According to r2SCAN+rVV10, CsCuScTe3 in P21/m has a Cu–Te nearest-neighbor distance of 2.59 Å, a Sc–Te nearest-neighbor distance of 2.89 Å and a Cs–Te nearest-neighbor distance of 3.77 Å.

At the HSE06 level, Na3Y2MoO6 in C2/m shows a theoretical Eg^dir of 3.26 eV.

According to r2SCAN, Cu2MnInS4 in I-42m has a Mn quadrupolar coupling magnitude of 4.68 MHz, a maximum manganese nuclear quadrupole resonance (NQR) frequency of 1.40 MHz, a main component Vzz of the EFG tensor at In of -0.16 ×10²¹ V/m², a ηQ(In) of 0.00, an In quadrupolar coupling magnitude of 2.92 MHz and a maximum indium nuclear quadrupole resonance (NQR) frequency of 0.487 MHz.

According to r2SCAN, defect chalcopyrite ZnGa2Te4 (remark: signs depend on the cell's orientation) has a nonlinear optical coefficient d14 of 98.7 pm/V and a nonlinear optical coefficient d31 of -12.1 pm/V.

At the r2SCAN level, Sr4Sn11ReO16 in P1 shows a density of 5.88 g/cm^3, a ΔE vs. competing phases of 181 meV per atom and a cohesive energy of 4.72 eV per atom.

At the r2SCAN level, La2IrAgAl in P21/m shows an elastic stiffness C44 of 8.8 GPa, an elastic stiffness C55 of 29.2 GPa, an elastic stiffness C66 of 24.0 GPa, an elastic stiffness C15 of 2.1 GPa, an elastic stiffness C25 of 5.2 GPa and an elastic stiffness C35 of 3.5 GPa.

At the r2SCAN with HSE06's shift level, non-crystalline Ge–Te–Se (15 at.% Ge, 70 at.% Te and 15 at.% Se) (remark: a learned potential made the glass) shows a refractive index n at λ = 1550 nm of 4.190.

At the r2SCAN level, CuZn2AlSe4 in I-42m shows a formation energy of -0.80 eV per atom.

According to r2SCAN, NbIrB3 in Cmcm has an ε2 at 3 eV excluding the intraband (Drude) term of 16 and an ε2 at 5 eV excluding the intraband (Drude) term of 9.9.

At the r2SCAN level, Gd3Mg3Hg2Zn in P-62m shows a net spin moment of 0.00 Bohr magnetons per atom.

At the r2SCAN level, BaCo2Si2 in I4/mmm shows a plasma frequency of 3.02 eV, a root-mean-square Fermi velocity of 4.72 ×10⁵ m/s, a bulk resistivity × electron mean free path of 26.2 ×10⁻¹⁶ Ω m², an ωp,min of 2.70 eV, a ħω_p (max) of 3.58 eV and a product of resistivity and electron mean free path along the most favourable axis of 20.4 ×10⁻¹⁶ Ω m².

At the PBEsol level, GaAl2B2As5 in R3m (remark: doubtful: the gap is so narrow that the bands may be inverted) shows an average electron effective mass of 0.23 m₀.

According to r2SCAN, β-Si3N4 in P63/m (+0.5% biaxial strain in the (0001) plane) has an atomic volume of 10.5 Å^3/atom. Experimentally, unstrained Si3N4 (P63/m) has a volume of 10.39 Å³/atom (200 K, diffraction).

At the r2SCAN+rVV10 level, HoMgPS in P3m1 (ISPIN = 1) shows a formation energy of -1.69 eV per atom.

According to r2SCAN with HSE06 band edges, V_Ga in Sr3Ga2P4 in C2/c (at the chemical potential limit most favorable to the defect) has a formation energy (charge +3, Fermi level at VBM) of 0.96 eV, a formation energy (charge +2, Fermi level at VBM) of 1.40 eV, a formation energy (charge +1, Fermi level at VBM) of 1.36 eV, a formation energy (charge 0, Fermi level at VBM) of 2.29 eV, a formation energy (charge -1, Fermi level at VBM) of 3.05 eV and a formation energy (charge -2, Fermi level at VBM) of 3.86 eV.

According to r2SCAN shifted to the HSE06 gap, LaAgZnAs2 in P3m1 has a theoretical absorption onset energy minus bandgap of 0.09 eV, a photon energy at which the direct absorption coefficient reaches 10 μm⁻¹ of 1.65 eV, a coefficient of direct absorption for 589 nm light of 45 per μm and an ideal solar cell efficiency for a 0.5 μm thick absorber with direct absorption only of 23.9 %.

According to HSE06, Al3NP2 in P3m1 (at 10 GPa) has a lattice parameter a of 3.496 Å, a cell length c of 8.791 Å, a density of 2.800 g/cm^3, a mean nearest-neighbour (NN) spacing of 2.079 Å, a minimum first-shell distance around P of 2.226 Å and a first-shell P bond distance (max.) of 2.283 Å.

According to PBEsol, HfIrCuSn in I-4m2 (remark: doubtful: the gap is so narrow that the bands may be crossed or inverted) has a theoretical Eg^dir of 0.736 eV.

At the r2SCAN level, Ge5Si4C in Imm2 shows a first-shell Ge bond distance (max.) of 2.400 Å.

At the HSE06 level, the (101) surface of Sr2MgGe2O7 in P-421m (ending in O (out of GeO) over Sr, O, O, Ge (out of GeO) and O, from the bulk band edges) shows a surface IP of 7.34 eV.

According to r2SCAN with spin–orbit coupling, holes in AgMg2InTe4 in I-42m has a max. power factor/τ (T = 300 K) of 7.1 ×10¹⁰ W/(m K² s), a max. power factor/τ (T = 600 K) of 20 ×10¹⁰ W/(m K² s) and a max. power factor/τ (T = 900 K) of 33 ×10¹⁰ W/(m K² s).

At the r2SCAN+U level, NiSeO2 in P1 (at a temperature of 600 K) shows a lattice contribution to the thermal conductivity of 1.7 W/m·K, an isotopically pure lattice thermal conductivity of 1.7 W/m·K, a lattice thermal conductivity of a polycrystal with 100 nm grains of 1.4 W/m·K, a phonon thermal diffusivity Dph of 0.64 mm²/s, a volumetric specific heat at constant volume of 2.70 MJ/(m³ K) and an anharmonic phonon line width in % of frequency (heat-capacity-weighted average) of 7.2.

According to r2SCAN, RbUOsO6 in Imma has a Weiss temperature of -509 K.

According to r2SCAN+rVV10 with HSE06 band edges, N on O's site in O1-NiO2 in P-3m1 has a (0/1+) defect level above the top of the valence band of 0.67 eV, a (0/1+) defect level below the bottom of the conduction band of 1.81 eV, a (1-/0) defect level above the top of the valence band of 1.66 eV and a (1-/0) defect level below the bottom of the conduction band of 0.82 eV.

According to HSE06, Mo3Rh in Fm-3m has a density of states within about 0.2 eV of the Fermi energy of 1.491 states/eV per atom and a mean Fermi velocity ⟨vF⟩ of 3.021 10⁵ m/s.

According to r2SCAN, Ni2GeSi in Pmc21 has a SC transition temperature (mu star = 0.10) of 0.00 K and a SC transition temperature (mu star = 0.16) of 0.00 K.

At the r2SCAN+rVV10 level, tetragonal CaGeN2 (001) on a cubic Si (100) substrate shows a minimum distance across the interface d_min of 1.71 Å.

At the r2SCAN+rVV10 level, a neutral S vacancy in MgHg3S4 in P-43m (S-rich) shows a defect formation energy without geometry optimisation of 2.82 eV and a change in net magnetic moment of 0.0 μB.

According to r2SCAN, Hf8NiIr3 in C222 has a formation energy of -0.64 eV per atom.

According to HSE06, Ag2TeSe3 in Immm has a theoretical Eg (with SOC) of 0.00 eV.

According to r2SCAN, C14 CaMg2 has a reflectivity (450 nm) of 68 %, a reflectivity (550 nm) of 73 %, a reflectivity (633 nm) of 85 % and a reflectivity (650 nm) of 85 %.

At the r2SCAN+rVV10 level, K4TlBr5 in Immm shows an effective mass of electrons along the crystallographic b axis of 0.19 m₀, an electron m* (∥ a) of 1.9 m₀ and a conduction-band effective mass along c of 30 m₀.